formula	space group	theory	remark	K0 [GPa]	experiment
MgMo2O7	P21/c	r²SCAN	-	32	-
WMn3O6	R-3, No. 148	r2SCAN+U	-	138	-
antimony selenoiodide	P6_3mc, No. 186	rev-vdW-DF2	-	22	-
ZnV2Zr3	P4/mmm, No. 123	GGA-PBEsol	not the ground state; doubtful	122	-
Rh3Zr2Sc	P4/mmm, No. 123	r²SCAN	-	160	-
Al7ZnCo8	Pm-3m, No. 221	r²SCAN	-	167	-
Al4P2AsSb	P3m1, No. 156	GGA-PBEsol	-	72	-
hexagonal YPO4	P6222	r²SCAN	-	115	YPO4 (zircon, I41/amd): bulk modulus = 149 GPa (300 K, synchrotron powder XRD)
Sb4S3	R-3m, No. 166	r2SCAN+D4	-	32	-
Sr2PdO4	Cmmm	SevenNet-l3i5 (machine-learned potential)	-	84	-
manganese germanium nitride	P6_3/mmc, No. 194	HSE06	-	199	-
Fe4NbMg	F-43m, No. 216	r²SCAN	-	144	-